Calculated properties

Measurements on (C2H10N2)Br2 (C2/m) find a volume of 10.63 Å³/atom (100 K, diffraction). Within r2SCAN+rVV10, (C2H10N2)Br2 in C2/m is found to have an average volume per atom of 10 A^3/atom.

Within DFT (r2SCAN), Sc4Y3N7 in Immm is found to have an average volume per atom of 13 A^3/atom.

CsRbCaH4 in I4mm was studied in DFT (r2SCAN), where its average volume per atom equals 22 A^3/atom.

ScPd3Ga2 in P-3m1 was studied in DFT (r2SCAN), where its average volume per atom equals 16 A^3/atom.

Within r2SCAN+D3(BJ), CAl4Cl6O in R3m (external pressure of 1 GPa) is found to have an average volume per atom of 24 A^3/atom.

Within r2SCAN+rVV10, C12H12HoNaO12 in C222_1 is found to have an average volume per atom of 10 A^3/atom.

Within DFT (r2SCAN), In2Ge2ScGaTe6 in C2 is found to have an average volume per atom of 29 A^3/atom.

Within DFT-PBEsol, Nb3CoFe2 in P4/mmm is found to have an average volume per atom of 14 A^3/atom.